DFT results

CsCrP2S7 in C2 / hybrid DFT (HSE06) / net magnetic moment 0.27 μB per atom
Sr2Ca2IrO6 in C2 / hybrid DFT (HSE06) / sizes of the largest moments within atomic spheres (Ir) 0.51 μB [measured: Sr2Ca2IrO6 (K4CdCl6-derived rhombohedral, R-3): ordered moment = 0.66 μB (single crystal, for Ir, single-crystal neutron diffraction refinement)]